Within r²SCAN, Th7Co3 (P63mc, No. 186) is found to have a cell volume per atom of 25.3 Å^3/atom. As measured, Th7Co3 (P63mc) has a volume of 25.82 Å³/atom (diffraction).